Calculated properties

According to r²SCAN+SOC, half-Heusler TiPtGe (F-43m) (at 3 GPa) has a theoretical band gap of 0.97 eV.
According to HSE06 hybrid DFT, Ba5Ge2Hf5S19 (P2_1) has a theoretical band gap of 2.05 eV.
According to r²SCAN+U, F3Mn (C2/c) has a theoretical band gap of 0.64 eV.
According to DFT (PBEsol), the (010) face of AlCu2InO4 (C2/m) (4.6-Å-thick slab) has a theoretical band gap of 0.44 eV.
At the r2SCAN meta-GGA level, Ni4GaGe3 (R3) shows a theoretical band gap of 0.00 eV.
As measured, unstrained B2Mg (P6/mmm) has a band gap of 0 eV (a metal, no gap). At the r2SCAN meta-GGA level, AlB2-type B2Mg (P6/mmm) (-1.6% (11-20) biaxial strain) shows a theoretical band gap of 0.00 eV.
At the GW (G0W0@r²SCAN) level, B5F3GeO7 (Cc) shows a theoretical band gap of 8.69 eV.
According to HSE06 hybrid DFT, I6Na2Pt (Fm-3m) has a theoretical band gap of 0.98 eV.
At the HSE06 hybrid DFT level, Br2GeITl (Cm) shows a theoretical band gap of 1.04 eV.
When GaLiO2 (Pna21) is measured, the band gap is 5.6 eV (powder, optical band gap). At the DD-r²SCANH with spin-orbit coupling level, alpha-GaLiO2 shows a theoretical band gap of 7.52 eV.
According to DFT-LDA, K3Cl2I (P-6m2) has a theoretical band gap of 2.98 eV.
According to r²SCANh, Zn2SiS4 (I-42m) has a theoretical band gap of 4.12 eV.
According to RPBE, Hf3Zr3N4O6 (Cm) (+2% uniaxial strain along [010]) has a theoretical band gap of 2.91 eV.
At the HSE06 hybrid DFT level, a two-dimensional crystal of ordered In0.5Ga0.5Se (bilayer, 0° twist, Se atop In) shows a theoretical band gap of 1.77 eV.
At the r²SCAN+rVV10 level, NaVO3·H2O (P1) shows a theoretical band gap of 2.54 eV.
According to DFT (PBE), B2TiV (P4/mmm) has a theoretical band gap of 0.00 eV.